Computed values

ramsdellite TiO2 (space group Pnma), La substituting for Ti, 1 in 8
functional: r2SCAN+D3(BJ)
net spin moment of the cell: 1 μB
largest spin moment on one atom: 0.444 μB

orthorhombic TlCuThSe3 (space group Cmcm), Nb substitutional on Th
functional: r2SCAN+rVV10 with HSE06 band edges
emission width at 300 K (hole capture at charge -1): 0.28 eV

Ga2TeSe (space group P63mc)
functional: GW (G0W0@r2SCAN)
calculated band gap: 1.54 eV
measured: GaTe0.5Se0.5 (alloy, monoclinic, C2/m): band gap 1.8 eV (nanostructure, photoluminescence)

trigonal SrLaPt2Zn2 (space group P-3m1)
functional: DFT (r2SCAN)
mean Bader charge (Sr): 1.40 e
mean Bader charge (La): 1.60 e
mean Bader charge (Pt): -1.51 e
mean Bader charge (Zn): 0.00 e

BeB2S4 (space group I-4)
functional: r2SCAN+rVV10
net moment: 0.00 μB per atom

triclinic C15H6BrF4N (space group P-1)
functional: r2SCAN+rVV10
field gradient Vzz (N): -7.76 ×10²¹ V/m²
field gradient's asymmetry (N): 0.15
quadrupole coupling size (N): 3.84 MHz
highest NQR line (N): 3.03 MHz
field gradient Vzz (Br): 84.7 ×10²¹ V/m²
field gradient's asymmetry (Br): 0.13

cubic NiAl(110)/orthorhombic SrHfO3(001) interface
functional: r2SCAN+rVV10
remark: this method failed a lab check: work of separation
work of separation: 1.54 J/m²

orthorhombic MgCuGa (space group Pnma)
functional: DFT (r2SCAN)
energy of formation: -0.19 eV per atom

Cr8P5 (space group Amm2), (031) surface, ending in Cr over Cr and P and, on the other side, ending in P over Cr2P2
functional: DFT (r2SCAN)
mean surface energy: 1.57 J/m²
mean tensile surface stress averaged over directions: 0.3 N/m

orthorhombic CaPb2Te3 (space group Immm)
functional: DFT (LDA)
transverse speed of sound in a polycrystal: 1.936 km/s
elastic Debye temperature: 201.2 K

tetragonal LaRuGeSi2 (space group I4mm)
functional: DFT (r2SCAN)
field gradient Vzz (Si): 7.24 ×10²¹ V/m²
field gradient's asymmetry (Si): 0.35

hexagonal MgO (space group P6_3/m)
functional: DFT (r2SCAN)
lowest optical phonon at the zone centre (negative if imaginary): 136.2 cm⁻¹
mean lattice thermal conductivity at 300 K: 39.31 W/(m K)
lattice thermal conductivity across the c axis at 300 K: 25.72 W/(m K)
lattice thermal conductivity along the c axis at 300 K: 66.48 W/(m K)
mean lattice thermal conductivity at 300 K with a single isotope of each element: 41.72 W/(m K)
measured: MgO (Fm-3m): thermal conductivity 60 W/(m K) (295 K); MgO (cubic, Fm-3m): thermal conductivity 37.7 W/(m K) (311 K)

tetragonal Ni9InGa2 (space group P4/mmm)
functional: DFT (r2SCAN)
field gradient Vzz (In): 1.26 ×10²¹ V/m²
field gradient's asymmetry (In): 0.00
quadrupole coupling size (In): 23.4 MHz
highest NQR line (In): 3.91 MHz
field gradient Vzz (Ga): -0.09 ×10²¹ V/m²
field gradient's asymmetry (Ga): 0.00

monoclinic Lu2RuO5 (space group P2_1/c)
functional: DFT (r2SCAN)
density: 9.19 g/cm³
energy above competing phases: 49 meV/atom
cohesive energy: 6.47 eV/atom

B2 RuAl, (110)-plane biaxial strain: +1.5%
functional: hybrid DFT (HSE06)
density of states within about 0.2 eV of the Fermi level: 0.636 states/eV per atom
mean Fermi velocity: 6.624 10⁵ m/s
energy relative to the unstrained cell: 7.692 meV/atom
mean in-plane stress, positive in tension: 6.012 GPa

orthorhombic SrCuSb2 (space group Pnma)
functional: DFT (r2SCAN)
energy of formation: -0.60 eV per atom

hexagonal LuCuO2 (space group P6_3/mmc), conduction electrons
functional: r2SCAN + spin-orbit coupling
highest power factor over relaxation time (with a coefficient of at least 100 microvolt per K, 300 K): 3.5 ×10¹⁰ W/(m K² s)

(02-21)-oriented rhombohedral Tb2FeCo3 surface (space group R-3m)
functional: DFT (r2SCAN)
surface energy: 1.66 J/m²

tetragonal MgLa2 (space group P4/mmm)
functional: DFT (LDA)
remark: doubtful: it includes the strain energy of another functional's geometry
energy of formation: -0.05 eV per atom

Al4Sb3As (space group P-43m), (100) surface, ending in half a plane of Sb over 2 Al, from the bulk band edges
functional: r2SCAN+rVV10
surface electron affinity: 4.15 eV

MnP-type PdSn
functional: DFT-PBEsol
density of states within about 0.4 eV of the Fermi level: 0.266 states/eV per atom

(100)-oriented eta-Nb3Fe3N surface (space group Fd-3m), outermost layer half a layer of Nb, subsurface Nb
functional: DFT (r2SCAN)
moment within spheres of topmost atoms (Fe): 2.93 μB

a-As15Ge9Te56S20
functional: r2SCAN+rVV10
remark: a learned potential made the glass; its conductivities tend to be high
Cahill-Pohl minimum thermal conductivity at 300 K: 0.25 W/(m K)
Cahill-Pohl minimum thermal conductivity at high temperature: 0.26 W/(m K)
longitudinal speed of sound: 2.25 km/s
transverse speed of sound: 1.23 km/s

rhombohedral SrCaNiGa (space group R3m)
functional: r2SCAN+rVV10
Poisson ratio: 0.40
density: 3.66 g/cm³
hydrostatic bulk modulus: 25.4 GPa